Q: What does DFT-r2SCAN give for AuSn₂ [Pa-3]?
A: The total magnetic moment per atom is 0.0 μ_B/atom.

Q: What does PBEsol, at 300 K with vibrations give for ScNbGaC [P-6m2]?
A: The finite-temperature volume V at 300 K (DFT-PBEsol, vibrations included) is 15.25 A^3/atom.

Q: What does DFT-PBE give for B2 VRu?
A: The electronic density of states near the Fermi level (within about 0.2 eV) is 1.640 states/eV per atom and the average electron speed at the Fermi level is 2.948 10⁵ m/s.

Task: estimate the DFT-PBE result for alpha-elemental tin [Fd-3m] (uniaxially strained by +0.8% along [001]).
Answer: atomic volume 37 A^3/atom
As measured, unstrained Sn (Fd-3m) has a volume of 34.19 Å³/atom (diffraction).

Task: estimate the r2SCAN+rVV10 with independent particles and HSE06's gap, where absorption reaches 1 per μm result for K₂NbP₂ [Ibam].
Answer: optical absorption edge taken at α = 1 μm⁻¹ 0.82 eV

Task: estimate the DFT-PBEsol result for antiperovskite Sc₃InC.
Answer: atomic volume 18 A^3/atom

Task: estimate the r2SCAN+rVV10 result for Ge₃O₄F₄ [Cm].
Answer: E_f -2.2 eV atom⁻¹

Task: estimate the HSE (33% exact exchange) defect energies with PBEsol corrections in mass action result for GaAs doped to 10^16.6 cm⁻³ with zinc, grown at 600 °C in 10^−1 bar of hydrogen with the anion chemical potential a fraction 0.5 of the way from the anion-poor to the anion-rich limit, and subsequently annealed at 450 °C.
Answer: log₁₀ of the free-hole density n_h in cm⁻³ 16.59

Task: estimate the PET-OMat-S (machine-learned potential) result for Si6C4SnGe [P1].
Answer: bulk modulus 133 GPa

Q: What does PET-OMat-S (machine-learned potential) give for WMoIrCu [Pmm2]?
A: The Hill shear modulus is 96.88 GPa, the Young's modulus (Voigt–Reuss–Hill average) is 258.2 GPa, the VRH Poisson's ratio is 0.333, the longitudinal acoustic velocity (polycrystalline average) is 5.030 km/s, the speed of sound (shear waves, polycrystal) is 2.519 km/s and the Debye temperature derived from elastic moduli is 344.5 K.

Task: estimate the DFT (LDA) result for zinc-blende beryllium monosulfide [F-43m].
Answer: computed band-gap energy 2.8 eV
In the lab, BeS (F-43m) shows a band gap of 5.5 eV.

Q: What does VASP (PBEsol) give for CuGaS2, doped with 10^19 cm⁻³ Li, grown at 950 °C with anion share 1 and copper share 1 (remark: a lower limit)?
A: The base-10 logarithm of the equilibrium solubility in cm⁻³ is 21.50.

Task: estimate the DFT-HSE06 result for Na2C2O5 [C2].
Answer: computed smallest direct gap 7.11 eV and crystallographic density D_x 2.27 g/cc

Task: estimate the DFT-HSE06 result for ZnTeO3 [P21/c].
Answer: computed band-gap energy 4.9 eV

Q: What does DFT-r2SCAN give for LiZn₂AlS₄ [I-42m]?
A: The crystallographic density D_x is 3.11 g/cc, the energy above the convex hull of competing phases is 6 meV atom⁻¹ and the atomisation energy per atom is 3.71 eV atom⁻¹.

Q: What does HSEsol give for CsAgBr₂ [Cmcm]?
A: The computed smallest direct gap is 3.63 eV, the crystallographic density D_x is 5.06 g/cc and the energy above the convex hull of competing phases is 0 meV atom⁻¹.

Q: What does DFT-r2SCAN give for SrZn₂ [I4₁/amd]?
A: The crystallographic density D_x is 4.77 g/cc and the atomisation energy per atom is 1.82 eV atom⁻¹.

Q: What does DFT-r2SCAN give for Na₃H₂ [Pm-3m]?
A: The atomic volume is 20 A^3/atom.

Q: What does r2SCANh give for double perovskite barium indium tantalate?
A: The computed smallest direct gap is 5.75 eV, the bandgap calculated with spin–orbit coupling (SOC) is 5.65 eV, the crystallographic density D_x is 7.78 g/cc and the energy above the convex hull of competing phases is -75 meV atom⁻¹.

Q: What does DFT-PBEsol give for LiMg [P-6m2] (using the LiPt cell parameters)?
A: The mean nearest-neighbour (NN) spacing is 2.620 angstrom and the average distance from the Mg site to its 12 nearest neighbors is 2.671 angstrom.

Task: estimate the DFT-PBEsol result for BaSr2 [I4/mmm].
Answer: Allen–Dynes logarithmic average frequency 4.9 meV and electron–phonon coupling constant times mean square phonon energy 8 meV²

Q: What does SCC-DFTB (tight binding) give for hcp metallic silver [P6₃/mmc] (uniaxially strained by +2% along [1-100])?
A: The lowest zone-centre optic mode frequency (negative when imaginary) is 38.57 cm-1.

Task: estimate the DFT-r2SCAN result for BaFe₂Se₄ [I4/m].
Answer: crystallographic density D_x 5.14 g/cc and atomisation energy per atom 4.09 eV atom⁻¹

Task: estimate the DFT-HSE06 result for Na₂TiWO₆ [P-1].
Answer: computed smallest direct gap 5.29 eV, bandgap calculated with spin–orbit coupling (SOC) 5.20 eV, crystallographic density D_x 5.05 g/cc and energy above the convex hull of competing phases 17 meV atom⁻¹